Calculated properties

* BeCdZnTe3 (space group P3m1): PBEsol frequency of the lowest Γ-point optical mode (negative values denote imaginary frequencies) 30.85 cm⁻¹, linear CTE α_avg (300 K) 6.405 ppm/K, α⊥c(300 K) 7.123 ppm/K, linear expansion coefficient α∥c at room temperature 4.968 ppm/K, mean Gruneisen parameter ⟨γ⟩ (300 K) 0.670, Cp at room temperature 140.46 J/(mol K)
* pyrite-type NiAs2 (space group Pa-3): PBEsol frequency of the lowest Γ-point optical mode (negative values denote imaginary frequencies) 103.3 cm⁻¹, linear CTE α_avg (300 K) 9.627 ppm/K, mean Gruneisen parameter ⟨γ⟩ (300 K) 1.555, Cp at room temperature 70.56 J/(mol K), standard entropy at 298.15 K 87.36 J/(mol K)
* cristobalite-type BPO4 (space group I-4): PBEsol frequency of the lowest Γ-point optical mode (negative values denote imaginary frequencies) 223.1 cm⁻¹, linear CTE α_avg (300 K) 7.263 ppm/K, α⊥c(300 K) 12.10 ppm/K, mean Gruneisen parameter ⟨γ⟩ (300 K) 0.552, Cp at room temperature 79.74 J/(mol K), standard entropy at 298.15 K 64.38 J/(mol K) [measured: linear thermal expansion coefficient 9 10⁻⁶/K (298 to 1273 K), linear thermal expansion coefficient 12.9 10⁻⁶/K (powder, in the basal plane, 298 to 1173 K, high-temperature X-ray diffraction)]
* ordered Si0.5Sn0.5 (space group P3m1): PET-OMAD-S (machine-learned potential) frequency of the lowest Γ-point optical mode (negative values denote imaginary frequencies) 41.63 cm⁻¹, linear CTE α_avg (300 K) 4.213 ppm/K, α⊥c(300 K) 2.998 ppm/K, linear expansion coefficient α∥c at room temperature 6.644 ppm/K, mean Gruneisen parameter ⟨γ⟩ (300 K) 0.523, Cp at room temperature 22.49 J/(mol K)
* TiAl3-type InPd3 (space group I4/mmm): PET-OMAD-S (machine-learned potential) frequency of the lowest Γ-point optical mode (negative values denote imaginary frequencies) 133.1 cm⁻¹, linear CTE α_avg (300 K) 14.33 ppm/K, mean Gruneisen parameter ⟨γ⟩ (300 K) 2.698, Cp at room temperature 99.56 J/(mol K), standard entropy at 298.15 K 152.48 J/(mol K)
* perovskite CdCsF3: PET-OMAD-S (machine-learned potential) frequency of the lowest Γ-point optical mode (negative values denote imaginary frequencies) 74.05 cm⁻¹, linear CTE α_avg (300 K) 15.38 ppm/K, mean Gruneisen parameter ⟨γ⟩ (300 K) 1.310, Cp at room temperature 118.35 J/(mol K), standard entropy at 298.15 K 184.85 J/(mol K)
* CaCu5-type Cu5Y: PBEsol frequency of the lowest Γ-point optical mode (negative values denote imaginary frequencies) 52.19 cm⁻¹, linear CTE α_avg (300 K) 13.08 ppm/K, mean Gruneisen parameter ⟨γ⟩ (300 K) 1.773, Cp at room temperature 147.06 J/(mol K), standard entropy at 298.15 K 208.08 J/(mol K)
* wurtzite InSb (space group P63mc), started as wurtzite: PBEsol frequency of the lowest Γ-point optical mode (negative values denote imaginary frequencies) 28.36 cm⁻¹, linear CTE α_avg (300 K) 4.763 ppm/K, α⊥c(300 K) 4.360 ppm/K, linear expansion coefficient α∥c at room temperature 5.571 ppm/K, mean Gruneisen parameter ⟨γ⟩ (300 K) 0.524, Cp at room temperature 48.48 J/(mol K) [measured: InSb (F-43m): linear thermal expansion coefficient 4.9 10⁻⁶/K (293 to 333 K), linear thermal expansion coefficient 5.37 10⁻⁶/K (295 K), linear thermal expansion coefficient 5.04 10⁻⁶/K (300 K, handbook value), Grüneisen parameter 0.8; InSb (cubic, F-43m): heat capacity 49.4 J/(mol K) (300 K)]
* Bi2SrO6 (space group P-31m): PBEsol frequency of the lowest Γ-point optical mode (negative values denote imaginary frequencies) 81.68 cm⁻¹, linear CTE α_avg (300 K) 6.967 ppm/K, mean Gruneisen parameter ⟨γ⟩ (300 K) 0.705, Cp at room temperature 183.06 J/(mol K), standard entropy at 298.15 K 218.97 J/(mol K)
* Ag2SrSi2 (space group I4/mmm): PBEsol frequency of the lowest Γ-point optical mode (negative values denote imaginary frequencies) 90.88 cm⁻¹, linear CTE α_avg (300 K) 14.90 ppm/K, mean Gruneisen parameter ⟨γ⟩ (300 K) 1.871, Cp at room temperature 120.60 J/(mol K), standard entropy at 298.15 K 175.05 J/(mol K)
* CdPbSe2 (space group R-3m): PBEsol frequency of the lowest Γ-point optical mode (negative values denote imaginary frequencies) 62.41 cm⁻¹, linear CTE α_avg (300 K) 18.30 ppm/K, mean Gruneisen parameter ⟨γ⟩ (300 K) 2.131, Cp at room temperature 101.36 J/(mol K), standard entropy at 298.15 K 190.40 J/(mol K)
* ordered Si0.5Ge0.5 (space group P3m1): PET-OMAD-S (machine-learned potential) frequency of the lowest Γ-point optical mode (negative values denote imaginary frequencies) 66.23 cm⁻¹, linear CTE α_avg (300 K) 3.550 ppm/K, α⊥c(300 K) 2.975 ppm/K, linear expansion coefficient α∥c at room temperature 4.700 ppm/K, mean Gruneisen parameter ⟨γ⟩ (300 K) 0.478, Cp at room temperature 21.66 J/(mol K)
* PbFCl-type SrFCl: PBEsol frequency of the lowest Γ-point optical mode (negative values denote imaginary frequencies) 104.8 cm⁻¹, linear CTE α_avg (300 K) 21.76 ppm/K, α⊥c(300 K) 25.95 ppm/K, linear expansion coefficient α∥c at room temperature 13.40 ppm/K, mean Gruneisen parameter ⟨γ⟩ (300 K) 1.789, Cp at room temperature 72.24 J/(mol K)
* HgKAs (space group P6_3/mmc): PET-OMAD-S (machine-learned potential) frequency of the lowest Γ-point optical mode (negative values denote imaginary frequencies) 30.99 cm⁻¹, linear CTE α_avg (300 K) 30.70 ppm/K, mean Gruneisen parameter ⟨γ⟩ (300 K) 1.500, Cp at room temperature 76.14 J/(mol K), standard entropy at 298.15 K 145.02 J/(mol K)
* gamma''-Ni3Nb (space group I4/mmm): PET-OMAD-S (machine-learned potential) frequency of the lowest Γ-point optical mode (negative values denote imaginary frequencies) 182.2 cm⁻¹, linear CTE α_avg (300 K) 10.67 ppm/K, α⊥c(300 K) 6.585 ppm/K, linear expansion coefficient α∥c at room temperature 18.85 ppm/K, mean Gruneisen parameter ⟨γ⟩ (300 K) 2.095, Cp at room temperature 94.56 J/(mol K)
* LiCu2Zn (space group Fm-3m): PBEsol frequency of the lowest Γ-point optical mode (negative values denote imaginary frequencies) 135.7 cm⁻¹, linear CTE α_avg (300 K) 20.79 ppm/K, mean Gruneisen parameter ⟨γ⟩ (300 K) 1.928, Cp at room temperature 93.96 J/(mol K), standard entropy at 298.15 K 126.36 J/(mol K)
* TaP (space group P-6m2): PET-OMAD-S (machine-learned potential) frequency of the lowest Γ-point optical mode (negative values denote imaginary frequencies) 364.7 cm⁻¹, linear CTE α_avg (300 K) 6.202 ppm/K, mean Gruneisen parameter ⟨γ⟩ (300 K) 1.525, Cp at room temperature 43.76 J/(mol K), standard entropy at 298.15 K 50.20 J/(mol K)
* ordered Ge0.125Si0.875 (space group P-4m2): PET-OMAD-S (machine-learned potential) frequency of the lowest Γ-point optical mode (negative values denote imaginary frequencies) 96.48 cm⁻¹, linear CTE α_avg (300 K) 2.367 ppm/K, mean Gruneisen parameter ⟨γ⟩ (300 K) 0.360, Cp at room temperature 20.50 J/(mol K), standard entropy at 298.15 K 21.60 J/(mol K)
* ordered Zr0.5Ti0.5O2 (space group I4_1/amd): PBEsol frequency of the lowest Γ-point optical mode (negative values denote imaginary frequencies) 103.2 cm⁻¹, linear CTE α_avg (300 K) 2.848 ppm/K, mean Gruneisen parameter ⟨γ⟩ (300 K) 0.667, Cp at room temperature 56.55 J/(mol K), standard entropy at 298.15 K 57.96 J/(mol K) [measured: ZrTiO4 (Pbcn): linear thermal expansion coefficient 7.9 10⁻⁶/K (298 to 1273 K), heat capacity 114 J/(mol K) (298 K), standard entropy 116.7 J/(mol K) (298 K)]
* alpha-Pd3Nb: PBEsol frequency of the lowest Γ-point optical mode (negative values denote imaginary frequencies) 154.9 cm⁻¹, linear CTE α_avg (300 K) 8.883 ppm/K, α⊥c(300 K) 8.288 ppm/K, linear expansion coefficient α∥c at room temperature 10.07 ppm/K, mean Gruneisen parameter ⟨γ⟩ (300 K) 2.283, Cp at room temperature 98.08 J/(mol K)
* NaNCO (space group R3m): PBEsol frequency of the lowest Γ-point optical mode (negative values denote imaginary frequencies) 116.8 cm⁻¹, linear CTE α_avg (300 K) 37.98 ppm/K, α⊥c(300 K) 52.78 ppm/K, linear expansion coefficient α∥c at room temperature 8.370 ppm/K, mean Gruneisen parameter ⟨γ⟩ (300 K) 1.304, Cp at room temperature 75.56 J/(mol K) [measured: heat capacity 86.6 J/(mol K) (298 K)]
* MgHgSe2 (space group P3m1): PBEsol frequency of the lowest Γ-point optical mode (negative values denote imaginary frequencies) 31.41 cm⁻¹, linear CTE α_avg (300 K) 2.075 ppm/K, α⊥c(300 K) 2.534 ppm/K, linear expansion coefficient α∥c at room temperature 1.158 ppm/K, mean Gruneisen parameter ⟨γ⟩ (300 K) 0.213, Cp at room temperature 94.76 J/(mol K)
* AlB2-type TiB2 (space group P6/mmm), at 2.5 GPa: PBEsol frequency of the lowest Γ-point optical mode (negative values denote imaginary frequencies) 532.6 cm⁻¹, linear CTE α_avg (300 K) 4.442 ppm/K, α⊥c(300 K) 3.334 ppm/K, linear expansion coefficient α∥c at room temperature 6.659 ppm/K, mean Gruneisen parameter ⟨γ⟩ (300 K) 1.267, Cp at room temperature 43.26 J/(mol K) [measured: TiB2 (P6/mmm) at ambient pressure: linear thermal expansion coefficient 7.5 10⁻⁶/K (approximate mean value), linear thermal expansion coefficient 6.63 10⁻⁶/K (polycrystal, in the basal plane, 298 to 1023 K, high-temperature X-ray diffraction), heat capacity 42.87 J/(mol K) (polycrystal, 293 K, evaluated fit to published specific heat data); TiB2 (hexagonal, P6/mmm) at ambient pressure: linear thermal expansion coefficient 8.6 10⁻⁶/K (along c, 298 to 1273 K)]
* ordered Cd0.5Hg0.5S (space group P-4m2): PET-OMAD-S (machine-learned potential) frequency of the lowest Γ-point optical mode (negative values denote imaginary frequencies) 33.22 cm⁻¹, linear CTE α_avg (300 K) 2.993 ppm/K, mean Gruneisen parameter ⟨γ⟩ (300 K) 0.344, Cp at room temperature 46.74 J/(mol K), standard entropy at 298.15 K 81.08 J/(mol K)